Simulation summary

According to r²SCAN, BaCr2P2 (I4/mmm) has a perceptual lightness L* of 64, a CIELAB b* (+ yellow, − blue) of 2 and a CIELAB chroma C* of 4.
At the r²SCAN+rVV10 level, CaScBi2 (R-3m) shows a NN Sc–Bi separation of 3.00 Å and a NN Ca–Bi separation of 3.22 Å.
At the r²SCAN+rVV10 level, tetragonal FePt (001) covered by hexagonal Zn (0001), lattice match 3 shows an ideal work of separation of 3.08 J m⁻², a shortest interatomic distance across the interface of 2.48 Å and a work function of Zn minus that of FePt of -0.859 eV.
According to r²SCAN, Rh2SnBi (P-6m2) has an E_form of -0.34 eV per atom.
According to r²SCAN+U, Ca2FeWO6 (P-1) has a hole effective mass at 3° from [011] of 3.0 m_e and a hole mass 3° off the bc-plane normal of 45 m_e.
According to r²SCAN, LaPdZn3 (P63/mmc) has an electronic DOS at the Fermi energy of 0.50 per eV per atom.
According to r²SCAN, Y4Ru2Pd (R-3m) has an optical reflectivity R at 450 nm of 49 %, an optical reflectivity R at 550 nm of 54 %, an optical reflectivity R at 633 nm of 60 % and an optical reflectivity R at 650 nm of 61 %.
At the MS2 level, Cs2AgBiCl6 double perovskite (Fm-3m) shows a C33 of 43.4 GPa, a C44 of 8.3 GPa and a C66 of 8.3 GPa. In experiments on it, the C44 is 8.6 GPa (give or take 1, at 293 K, by Brillouin light scattering, on a single crystal).
According to r²SCAN+U, α-LiFePO4 (at a temperature of 300 K) has a median phonon MFP for thermal transport of 12 nm, a κ-weighted median phonon speed of 3.4 km s⁻¹ and a median relaxation time τ of the heat carriers of 3.3 ps.
According to HSE06, the (100) surface plane of Na3GaS3 (P21/c) (top layer S, then Na, from the bulk band edges) has a surface electron affinity of 1.88 eV.
At the HSE06 level, TlScCdF6 (P312) shows a minimum optical phonon frequency ω_min at the Γ point (imaginary modes negative) of 44.07 cm-1.
According to PBEsol, GdSiO (C2/m) has a volume per atom of 17.3 Å3/atom.
According to r²SCAN, Y2Ta2C3 (C2/m) has an average Bader volume of Y of 14.3 Å^3, an average Bader volume of Ta of 17.4 Å^3 and an average Bader volume of C of 15.1 Å^3.
According to r²SCAN shifted to the HSE06 gap, La2YNpO8 (P2/m) has a computed absorption edge offset above Eg of 0.37 eV, an absorption threshold for vertical transitions at α = 10 μm⁻¹ of 2.86 eV, an absorption coefficient at 589 nm from direct transitions of 0.00 per μm and an ideal PCE at 0.5 μm absorber thickness (direct transitions only) of 13.9 %.
At the MACE-MPA-0 (machine-learned potential) level, W2CoNiAl4 (P4/mmm) shows a shear modulus (VRH average) of 65.76 GPa, a VRH-averaged elastic modulus E of 177.1 GPa, a C11 of 275.5 GPa, a C12 of 184.1 GPa, a C13 of 164.3 GPa and a C33 of 200.4 GPa.
According to HSE06, Rb2AuH (R-3m) has a volume per atom of 35.8 Å3/atom.
According to r²SCAN, Ag2Au9Zn (P4/mmm) has a density of states at the Fermi level with spin-orbit coupling of 0.30 per eV per atom.
At the r²SCAN with HSE06 band edges level, a V(Si) center in orthorhombic BeSiN2 shows a trap level Et − Ev (3−/4−) of 4.56 eV and a trap depth Ec − Et (3−/4−) of 1.95 eV.
According to r²SCAN, Li2ZnBr3Cl (Cm) has a volume per atom of 26.2 Å3/atom.
According to r²SCAN+rVV10, Tl2GeAs2Te6 (P-3) has a Vzz(As) of -11.3 ×10²¹ V/m², an EFG asymmetry (As) of 0.00, a magnitude of e²qQ/h at the As site of 84.8 MHz, an As NQR frequency ν_NQR (highest line) of 42.4 MHz, a Vzz(Te) of 49.0 ×10²¹ V/m² and an EFG asymmetry (Te) of 0.94.
At the HISS level, MoAs2 (C2/m) (shear strain of +4.5% between the [001] and [010] directions) shows a computed energy gap of 0.00 eV. Experiment gives unstrained MoAs2 (C2/m) a band gap of 0 eV (a metal, no gap).
According to PBEsol, Co2FeAl (Fm-3m) has a ħω_p (majority spin) of 5.2 eV, a majority-spin density of states at the Fermi level of 0.21 per eV per atom, a majority-spin electron–phonon coupling constant λ of 0.15, a λtr (majority spin) of 0.16, an ωp for minority-spin electrons of 0.90 eV and a minority-spin density of states at the Fermi level of 0.045 per eV per atom.
According to r²SCAN, LaCoGeSi2 (I4mm) has a C_abs/V of a small sphere in water (400–700 nm) of 13 μm²/μm³ and a C_abs/V of a small sphere in water (700–1350 nm) of 4.0 μm²/μm³.
At the r²SCAN level, the (102) surface of Fe2GeSi (P4/mmm) (no spin) shows a specific surface energy of 1.42 J m⁻².